Simulation summary

TiWN$_{2}$ (P3m1), +0.8% [1$\bar{1}$00] uniaxial strain by LAK -> density of states N(E) averaged over approximately E$_{F}$ ± 0.2 eV 0.572 states/eV per atom
Cu$_{2}$SnSe$_{2}$S (Cc) by HSE -> theoretical energy gap 0.4 eV
Y3TaO7 (Cmcm) by r²SCAN -> E$_{hull}$ 0.0 meV atom⁻¹, atomisation energy per atom 7.37 eV/atom, ρ 6.41 g/cm^3, SOC-corrected formation energy -3.712 eV/atom
SrPt$_{4}$Ge$_{12}$ (Im$\bar{3}$) by r²SCAN -> electron–phonon mass-enhancement parameter λ 1.04, Σλ_ν/λ for the three lowest phonon branches (ν = 1–3) 23 %, critical temperature for superconductivity 8.0 K, superconducting critical temperature T$_{c}$ (anisotropic calculation) 8.2 K, T$_{c}$^McMillan 8.2 K, Allen-Dynes superconducting critical temperature 8.7 K [measured: electron–phonon coupling constant = 0.7 (polycrystal, by McMillan's formula, McMillan formula from Tc and calorimetric Debye temperature), superconducting temperature = 5.1 K (filled skutterudite)]
C$_{8}$H$_{5}$MnO$_{3}$ (P2$_{1}$/c) by HSE -> theoretical energy gap 5.2 eV
HfTi2Rh5 (Pbam) by r²SCAN -> bare Drude plasma energy 2.97 eV, minimum principal-axis bare plasma energy ħω_p,min 2.76 eV, energy of the lowest-lying plasmon 10.85 eV, solar absorptivity of the opaque material 41 %, visible transmittance T$_{vis}$ at a film thickness of 10 nm 15 %, spectral width of the hyperbolic regime 0.00 eV
CaZnOS (P63mc) by r²SCAN -> E$_{hull}$ 5 meV atom⁻¹, atomisation energy per atom 4.43 eV/atom, ρ 3.69 g/cm^3 [measured: density = 3.66 g/cm³ (hexagonal, calculated from lattice parameters)]
Mg$_{5}$Pd$_{3}$ (P$\bar{6}$2m) by r²SCAN -> atomic volume 17 Å³ per atom
CaGaB$_{3}$O$_{7}$ (Cmme) by r²SCAN -> Ca phonon band center 172 1/cm, Ga phonon band center 245 1/cm, B phonon band center 841 1/cm, O phonon band center 572 1/cm
LaNiSi (I41md) by r²SCAN -> number of electrons in occupied 3p states per Si atom 3.1, silicon 3p band centre (filled states only, Fermi level at zero) -2.40 eV
K$_{4}$Pu$_{3}$TiTe$_{8}$ (R$\bar{3}$m) by r²SCAN+rVV10 -> average K Bader charge 0.79 e, average Pu Bader charge 1.59 e, average Ti Bader charge 1.50 e, average Te Bader charge -1.18 e
HgCrNpO$_{6}$ (C2/c) by r²SCAN+U -> ΔE$_{f}$ -2.0 eV/atom
Co$_{5}$PdSe$_{8}$ (F$\bar{4}$3m) by HSE -> theoretical energy gap 0.0 eV
Ti$_{2}$NiSi$_{2}$ (C2/m) by r²SCAN -> ε$_{2}$^inter(0.5 eV) 58, ε$_{2}$^inter(0.75 eV) 36, ε$_{2}$^inter(1 eV) 33, ε$_{2}$^inter(1.25 eV) 30, ε$_{2}$^inter(1.5 eV) 24, ε$_{2}$^inter(2 eV) 18
Mg2La3ScZr2O2 (Fmmm) by MACE-MPA-0 (machine-learned potential) -> isotropic shear modulus μ (Hill approximation) 36.65 GPa, isotropic Young's modulus in the Voigt–Reuss–Hill (VRH) scheme 94.63 GPa, maximum zone-centre vibrational frequency of the computational cell 333.6 1/cm, Voigt-Reuss-Hill Poisson ratio ν$_{VRH}$ 0.291, speed of sound (longitudinal, polycrystalline) 4.817 km s⁻¹, v$_{t}$ (polycrystal) 2.616 km s⁻¹
TiNi$_{2}$Ga$_{5}$ (I4/mmm) by r²SCAN -> G 71.4 GPa, modulus of elasticity in tension 181 GPa, Poisson's ratio (μ) 0.27, ρ 7.81 g/cm^3, bulk modulus 132 GPa, universal anisotropic index 0.03
BeO(10$\bar{1}$0) (P6$_{3}$mc)/SrZn$_{2}$As$_{2}$(10$\bar{1}$1) (P$\bar{3}$m1) heterostructure by r²SCAN+rVV10 with HSE06 band edges -> valence-band offset (film minus the substrate) -4.84 eV, conduction-band offset (film minus the substrate) 3.66 eV
ScHO (F$\bar{4}$3m) by r²SCAN shifted to the HSE06 gap -> direct optical absorption onset E$_{onset}$ at 10 μm⁻¹ 4.99 eV, direct absorption coefficient at 589 nm 0.00 per μm, theoretical maximum power conversion efficiency of a 0.5 μm thick solar cell from direct absorption 0.0 %
ZrSnS$_{4}$ (P2/m) by rVV10 (remark: without LO-TO splitting) -> highest-frequency Γ mode without LO–TO splitting 310 1/cm
Hf$_{4}$ZnN$_{2}$ (R$\bar{3}$m) by r²SCAN+rVV10 -> ρ 12.52 g/cm^3, decomposition energy ΔE$_{d}$ (compound minus competing phases) 65 meV atom⁻¹, atomisation energy per atom 6.67 eV/atom, density of states at the Fermi energy 0.45 per eV per atom
Rh$_{7}$Te (Fm$\bar{3}$m) by r²SCAN -> V$_{zz}$(Te) 0.00 ×10²¹ V/m²
MnAsS$_{4}$ (C2/m) by DFT-LDA -> atomic volume 18 Å³ per atom
MnTiO$_{3}$(0001) (R$\bar{3}$) covered by KF(100) (Fm$\bar{3}$m) by r²SCAN+rVV10 -> work of interfacial separation 0.725 J/m², shortest distance across the interface 2.11 Å, interfacial dipole energy -1.54 eV
KF$_{4}$ (P4/mbm) by r²SCAN shifted to the HSE06 gap -> direct optical absorption onset E$_{onset}$ at 1 μm⁻¹ 4.06 eV, theoretical absorption threshold measured from the band-gap energy 0.03 eV, direct optical absorption onset E$_{onset}$ at 10 μm⁻¹ 4.64 eV, direct absorption coefficient at 589 nm 0.00 per μm, theoretical maximum power conversion efficiency of a 0.5 μm thick solar cell from direct absorption 0.0 %